Electron affinity
- Nb: 89 kJ/mol
- Sb: 101 kJ/mol
- Kr: no stable anion
- Dy: 1.5 kJ/mol